[hybrid DFT (HSE06)] NiV2(PO4)3 in P-1: calculated band-gap energy = 1.40 eV
[DD-r²SCANH] ordered CdS₀.₂Se₀.₂Te₀.₆ in R3m, rhombohedral: calculated band-gap energy = 1.30 eV
[r²SCAN+rVV10] C₄H₆MnN₆O₃ in P2₁/c, monoclinic: calculated band-gap energy = 2.99 eV
[GW (G0W0@HSE06)] ordered In₀.₅Ga₁.₅O₃ in Cm, monoclinic: calculated band-gap energy = 4.36 eV; vs experimental value: In0.5Ga1.5O3 (alloy): band gap 4.55 eV (film)
[hybrid DFT (HSE06)] ordered Sn₀.₂₅Ge₀.₇₅Te in Pmn2₁, orthorhombic: calculated band-gap energy = 0.74 eV
[GW (G0W0@PBEsol)] pyrite-type GeN₂: calculated band-gap energy = 3.74 eV
[r²SCAN0] SrMgZr₇O₁₆ in P1, triclinic: calculated band-gap energy = 6.57 eV
[r²SCAN+rVV10] GeSe in R3̄m, rhombohedral: calculated band-gap energy = 0.10 eV; vs experimental value: GeSe (orthorhombic, Pnma): band gap 1.16 eV
[hybrid DFT (HSE06)] TaPt₂ in Fd3̄m, cubic, on the lattice of TaCo2: calculated band-gap energy = 0.00 eV
[hybrid DFT (HSE06)] MnIn(BF₄)₂ in P3̄m1, trigonal: calculated band-gap energy = 0.69 eV
[r²SCANh] Sr₂Ge₃O₈ in C2/m, monoclinic: calculated band-gap energy = 4.49 eV
[PBEsol+DMFT] Mn₂Ge in P6₃/mmc, hexagonal, +0.75% biaxial strain in the (0001) plane: calculated band-gap energy = 0.00 eV
[DFT (r2SCAN)] CeYGa₃ in Cmcm, orthorhombic: calculated band-gap energy = 0.00 eV
[revTPSS] NbCr5 in Cmmm: calculated band-gap energy = 0.00 eV
[hybrid DFT (HSE06)] carlinite (Tl₂S), on the r2SCAN+rVV10 structure: calculated band-gap energy = 1.38 eV; vs experimental value: band gap 1.12 eV (anti-CdI2-type superstructure, optical absorption)
[hybrid DFT (HSE06)] PbCu₂MnCl₆ in R3̄, rhombohedral: calculated band-gap energy = 3.71 eV
[PBE0] wakefieldite (YVO₄): calculated band-gap energy = 5.36 eV; vs experimental value: band gap 3.8 eV (zircon, single crystal, optical absorption and reflectance)
[hybrid DFT (HSE06)] Rb₂BeSiS₄ in C2/c, monoclinic: calculated band-gap energy = 3.62 eV
[hybrid DFT (HSE06)] AcCo₄O₈ in C2/m, monoclinic: calculated band-gap energy = 2.29 eV
[HSE12s] Nb11W in Cmmm: calculated band-gap energy = 0.00 eV
[hybrid DFT (HSE06)] Sr₂SnO₄ in Cmce, orthorhombic: calculated band-gap energy = 4.61 eV; vs experimental value: optical gap 4.6 eV (roughly, at an unstated temperature, by optical absorption)
[hybrid DFT (HSE06)] Ba₄Re₂O₉(BO₃) in Cm, monoclinic: calculated band-gap energy = 1.63 eV
[hybrid DFT (HSE06)] Sn₃HfO₈ in C222, orthorhombic: calculated band-gap energy = 4.29 eV
[DD-r²SCANH with spin-orbit coupling] ordered Sb₂Te₁.₅Se₁.₅ in P2₁/m, monoclinic: calculated band-gap energy = 0.67 eV; vs experimental value: Sb2Te1.5Se1.5 (alloy): optical gap 0.09 eV (optical properties)
[hybrid DFT (HSE06)] C₄H₄BBr in P2₁2₁2, orthorhombic: calculated band-gap energy = 2.56 eV
[HSEsol] CsNa₂P in R3̄m, rhombohedral, on the lattice of CsNa2As: calculated band-gap energy = 0.81 eV
[LAK] CuP₂ in P2₁/c, monoclinic: calculated band-gap energy = 1.25 eV; vs experimental value: band gap 1.51 eV (optical absorption edge at room temperature)
[DFT (r2SCAN)] CaAu₃Ga₂ in Cmmm, orthorhombic: calculated band-gap energy = 0.00 eV
[hybrid DFT (HSE06)] TeO₂ in Fdd2, orthorhombic: calculated band-gap energy = 4.40 eV; vs experimental value: TeO2 (amorphous): optical gap 3.79 eV (UV optical absorption)
[hybrid DFT (HSE06)] Hg₃(BF₄)₂ in R3̄m, rhombohedral: calculated band-gap energy = 0.00 eV
[DFT (r2SCAN)] MnP-type NiSi in Pnma, orthorhombic, +4.5% shear strain between [001] and [010]: calculated band-gap energy = 0.00 eV; vs experimental value: unstrained NiSi (Pnma): band gap 0 eV (a metal, no gap)
[hybrid DFT (HSE06)] Cu₄Zn₃ in Immm, orthorhombic, at 2.5 GPa: calculated band-gap energy = 0.00 eV